Simulation summary

Th₂Ge in #140; DFT-r2SCAN; mean atomic volume: 28 Å3/atom
vacancy-ordered double perovskite rubidium hexabromostannate; DFT-r2SCAN; mean atomic volume: 35 Å3/atom
AgO in P42/mmc; DFT-r2SCAN; mean atomic volume: 15 Å3/atom; vs experiment: AgO (C2/c): volume = 13.33 Å³/atom (diffraction)
Nb₂TcH in #140; DFT-r2SCAN; mean atomic volume: 14 Å3/atom
Cu₂IrO₃ in #12; r2SCAN+rVV10; mean atomic volume: 12 Å3/atom
Ge₂ON₂ in #36; DFT-r2SCAN; mean atomic volume: 14 Å3/atom; vs experiment: volume = 13.68 Å³/atom (diffraction)
α-aluminum, under 6 GPa; EAM (force field); mean atomic volume: 16 Å3/atom; vs experiment: Al (Fm-3m) at ambient pressure: volume = 16.60 Å³/atom (diffraction)
NiAgCu₂ in #119; DFT-r2SCAN; mean atomic volume: 13 Å3/atom